With DFT-HSE06, we obtain for CsCd4N2As (P4/mmm) a calculated band gap of 0.00 eV.

With DFT (LDA), we obtain for TaTi3Ge2 (I4mm, no. 107) a calculated band gap of 0.00 eV.

Calculations on SmInSe2 (R-3m, no. 166) with DFT-HSE06 yield a calculated band gap of 0.00 eV.

With DFT-r2SCAN, we obtain for Zr2Co3Ge4 (Cmce, no. 64) a calculated band gap of 0.00 eV.

Calculations on ordered Sn0.5Ge0.5SSe (Cm, no. 8) with HSE06+D3 yield a calculated band gap of 1.18 eV.

With DFT-HSE06, we obtain for HgSiSe3 (P-1, no. 2) a calculated band gap of 2.26 eV.

Calculations on LaVO4 (P21/c) with GW (G0W0@r2SCAN) yield a calculated band gap of 5.72 eV. Experimentally, it has an optical gap of 3.4 eV (roughly, from a Tauc plot that assumes an indirect gap, at room temperature, by diffuse reflectance, on a polycrystal).

Calculations on C2H4N6O2 (C2/c, no. 15) with DFT-HSE06 yield a calculated band gap of 2.80 eV.